Computed values

Compound, Space group, Case, Method, Volume [Å³ per atom], observed
SrIn2USe4, "P2/m, no. 10", -, r2SCAN+rVV10, 30, -
AgInGeO4, "I-4, no. 82", -, r²SCAN, 16, -
Al2NbO5, "P-1, no. 2", -, r²SCAN, 11, -
Ag3AuS2, "R32, no. 155", -, vdW-DF3-opt2, 23, Ag3AuS2 (P4132): volume 19.13 Å³/atom (diffraction)
Pb4HfTi3O12, "I4mm, no. 107", -, HSE06, 14, -
NaGaCl3Br, Cm, -, PET-OMAD-S (machine-learned potential), 30, -
Ti4AlSnC2, P-6m2, -, PBEsol, 14, -
RbLiV2O6, C2/c, -, r²SCAN, 16, -
VReP2, "P-3m1, no. 164", -, PET-OMat-S (machine-learned potential), 14, -
ordered Mg0.5Zn0.5O, "P-4m2, no. 115", under 10 GPa pressure, rigid-ion Morse (force field), 11, -
SrVMnP2, "I-4m2, no. 119", -, r²SCAN, 19, -
TlBa2SbS5, Cmc21, -, r2SCAN+rVV10, 27, -